Calculated properties

1. VHf3S4Te4 in P3m1, +2.4% shear strain between [11-20] and [0001]: DFT (LDA) calculated band gap 0.00 eV
2. Y2Mg3Cu9 in C222: DFT (r2SCAN) unscreened plasma energy of free electrons 4.65 eV, least unscreened plasma energy over polarisations 4.39 eV, lowest plasmon 12.53 eV, plasmonic quality −ε1/ε2 at 633 nm 1.1, sunlight absorbed by an opaque piece 30 %, daylight through a 10 nm film 36 %
3. Sc3Se in Pnma, In substituting for Sc (14-fold site), substitution level 1/24: hybrid DFT (HSE06) density of states within about 0.4 eV of the Fermi level 0.616 states/eV per atom
4. CoPtZnAl in F-43m: DFT (r2SCAN) largest spin moment within a sphere 1.45 μB
5. RuVO4 in P2/c: DFT (r2SCAN) formation energy -1.56 eV/atom
6. YIn5As6 in Cm: DFT (r2SCAN) net magnetic moment 0.00 μB/atom
7. LuAgS2 in R-3m: DFT (r2SCAN) volume 20.8 Å³/atom
8. C12H12Br4CuN2 in P-1, (100) plane strained biaxially by +1.6%: r2SCAN+D3(BJ) lattice constant a 6.703 Å, lattice constant b 7.614 Å, lattice constant c 8.558 Å, density 2.486 g/cm³, mean distance to the nearest neighbour 1.313 Å, shortest distance from Cu to its first shell of neighbours 2.416 Å; vs experiment: C12H12Br4CuN2 (P-1): a = 6.244, b = 7.459, c = 9.59 Å (single crystal, 120 K, single-crystal X-ray diffraction, on the paper's own axes)
9. SrBe(OH)4 in I41/acd: DFT (r2SCAN) highest mode slope -1.7 cm-1/GPa, highest mode Gruneisen parameter -0.02, bulk modulus 40 GPa
10. diarsenic tritelluride (As2Te3) in P2_1/c: hybrid DFT (HSE06) calculated band gap 1.10 eV; vs experiment: band gap = 1.0 eV
11. Mg2CdZnTe4 in R3m: DFT-PBEsol formation energy -0.50 eV/atom
12. Sr3Ir4In4 in I-43m: DFT (r2SCAN) (remark: metallic, and in good metals electrons carry most of the heat) bulk over shear modulus 2.52, longitudinal sound speed 3.93 km/s, transverse sound speed 2.00 km/s, mean sound speed 2.24 km/s, Debye temperature 229 K, minimum lattice thermal conductivity 0.52 W/(m K)
13. chromium(V) fluoride (CrF5) in P2_12_12_1: hybrid DFT (HSE06) sizes of the largest moments within atomic spheres (Cr) 0.84 μB
14. Ba2Ru2Ge2N in C2/m: DFT (r2SCAN) mean Bader charge (Ba) 1.27 e, mean Bader charge (Ru) -0.18 e, mean Bader charge (Ge) -0.50 e, mean Bader charge (N) -1.17 e
15. CaFeAs2O7 in P21/c: r2SCAN+U electrons per atom (filled shells, O 2p) 5.1, band centre from the valence band top (filled shells, O 2p) -4.19 eV
16. 4H-carborundum in P6_3mc, H–Cl defect pair (H_i–Cl_C): hybrid DFT (HSE06) (remark: shallow levels aren't counted) lowest stable charge -1 e